First-principles data

At the r²SCAN with HSE06 band edges level, v(O) in orthorhombic Mg2 O1 Se1 (Pmmn, No. 59) (in the growth regime where the defect forms most readily) (remark: further charges may be stable) shows a formation energy with Fermi level at valence band top (charge +2) of -1.98 eV, a formation energy with Fermi level at valence band top (charge +1) of -0.87 eV and a formation energy with Fermi level at valence band top (charge 0) of 0.98 eV. According to HSE06 + SOC, rhombohedral Pt1 S2 (R-3m, No. 166) has a undoped conductivity over relaxation time (a, 900 K) of 0.00065 ×10¹⁸ per Ω m s and a undoped conductivity over relaxation time (c, 900 K) of 0.00044 ×10¹⁸ per Ω m s. At the r²SCAN+U level, Na4Cu(P3O9)2·4H2O (P-1) shows an energy above hull of 24 meV/atom and a density of 2.62 g/cm³. According to r²SCAN+U, triclinic Mn1 O6 Sb1 Zn2 (P1, No. 1) (remark: without LO-TO splitting) has a top optical phonon of 708 cm-1. According to r2SCAN, Zr as a dilute alloying solute in orthorhombic Ni2 Si1 (Pnma, No. 62) (remark: it replaces Si) has a heat of solution at saturation of 1.88 eV and a change of volume of 10.4 Å³ per solute atom. At the optB86b-vdW level, sphalerite-type CdSe (+1.5% strain applied along the [110] axis) shows a lowest optical phonon at the zone centre (negative if imaginary) of 160.6 cm⁻¹. At the r²SCAN+rVV10 level, CsLuCdTe3 (Cmcm) shows a net moment of 0.00 μB/atom. At the r2SCAN level, rhombohedral Hf1 O12 P3 Ta1 (R3c, No. 161) shows an energy above hull of 0.0 meV/atom, a cohesive energy of 6.31 eV/atom, a density of 4.28 g/cm³ and a formation energy with spin-orbit coupling of -2.864 eV/atom. At the r²SCAN with hybrid band edges level, the a-Hf0.8Al0.2O1.16N0.5/InGaAs2 heterojunction (remark: a learned potential made the glass; this method failed its lab check) shows an electron barrier of 2.188 eV and a hole barrier of 1.612 eV. According to HSE06, Cu(Zr) in monoclinic ZrO2 (P21/c, No. 14) (remark: further charges may be stable) has a transition level below conduction band (0/-1) of 4.12 eV, a transition level above valence band (-1/-2) of 1.32 eV, a transition level below conduction band (-1/-2) of 3.93 eV, a transition level above valence band (-2/-3) of 4.15 eV and a transition level below conduction band (-2/-3) of 1.11 eV. According to MS2, orthorhombic Co1 Cu1 Ir1 Ti1 (Pmmm, No. 47) has a density of states within about 0.2 eV of the Fermi level of 0.392 states/eV per atom, a mean Fermi velocity of 4.295 10⁵ m/s, a spin polarisation near the Fermi level of -34.75 % and a largest spin moment on one atom of 1.202 μB. At the r2SCAN level, hexagonal Fe1 In1 La3 S7 (P63, No. 173) shows a mean Bader basin volume (La) of 20.9 Å³, a mean Bader basin volume (Fe) of 11.2 Å³, a mean Bader basin volume (In) of 17.3 Å³ and a mean Bader basin volume (S) of 27.6 Å³. At the r2SCAN level, tetragonal CuRh2O4 shows a log moment slope with log volume of 0.00 and a hydrostatic bulk modulus of 163 GPa. At the r²SCAN+rVV10 level, tetragonal Al1 Be2 Li1 Te4 (I-42m, No. 121) shows a field gradient Vzz (Te) of -26.1 ×10²¹ V/m² and a field gradient's asymmetry (Te) of 0.44. At the r²SCAN+rVV10 level, monoclinic In2 Te3 (C2/m, No. 12) shows a bulk over shear modulus of 1.76, a longitudinal sound speed of 2.88 km/s, a transverse sound speed of 1.64 km/s, a mean sound speed of 1.82 km/s, a Debye temperature of 170 K and a minimum lattice thermal conductivity of 0.34 W/(m K). In experiments on In2 Te3 (F-43m), the longitudinal speed of sound is 2.56 km/s and the Debye temperature is 159 K (from elastic constants, from sound velocity). At the r²SCAN shifted to the HSE06 gap level, monoclinic Ca1 La2 O6 Pd1 (P21/c, No. 14) shows a refractive index at long wavelengths of 2.21, an electronic permittivity of 4.88, a refractive index at 589 nm of 2.29, a birefringence at long wavelengths of 0.032, a birefringence at 589 nm of 0.035 and a Abbe number of 20. According to r²SCAN+rVV10, monoclinic Cl6 Nb1 Sn1 (C2/m, No. 12) has an energy above hull of 78 meV/atom, a cohesive energy of 3.65 eV/atom, a density of 3.26 g/cm³ and a formation energy with spin-orbit coupling of -1.387 eV/atom. At the r²SCAN+rVV10 level, monoclinic B2 O6 U1 (C2/c, No. 15) (calculated at 300 K) shows a cubic forces at classical thermal displacements percent of harmonic of 16. According to r2SCAN, orthorhombic Ge1 Ni1 Pt2 (Fmmm, No. 69) has an elastic constant (C11) of 263 GPa, an elastic constant (C12) of 186 GPa, an elastic constant (C13) of 141 GPa, an elastic constant (C22) of 290 GPa, an elastic constant (C23) of 212 GPa and an elastic constant (C33) of 318 GPa. At the r2SCAN level, Na5UO2(HSO4)(SO4)3·H2O (P-1) shows a mean Bader basin volume (Na) of 8.8 Å³, a mean Bader basin volume (U) of 14.5 Å³, a mean Bader basin volume (H) of 1.7 Å³, a mean Bader basin volume (S) of 3.5 Å³ and a mean Bader basin volume (O) of 16.5 Å³. At the HSE06 level, orthorhombic O8 Ta1 Tl1 V2 (Pnma, No. 62) shows a calculated least direct gap of 3.94 eV, a calculated band gap with spin-orbit coupling of 3.92 eV and a calculated least direct gap with spin-orbit coupling of 3.92 eV. According to r²SCAN+D3, Te-Ge glass (16 at.% Ge, balance Te) (remark: a learned potential made the glass) has a calculated gap without tail states of 0.860 eV. At the HSE06 level, monoclinic Ba1 Hf2 O6 Pb1 (Cm, No. 8) shows a calculated band gap of 4.13 eV. At the r²SCAN+U level, calcite-type FeBO3 shows a highest phonon frequency of 1348 cm-1, a highest longitudinal phonon frequency at gamma of 1343 cm-1, a mean phonon frequency of 540 cm-1, a Debye temperature of the mean phonon frequency of 1037 K, a widest phonon gap of 274 cm-1 and a zero point energy of 100.5 meV/atom. In the lab, it shows a Debye temperature of 830.2 K (single crystal, 298 K, from elastic constants, Hill average from single-crystal elastic constants, Brillouin scattering).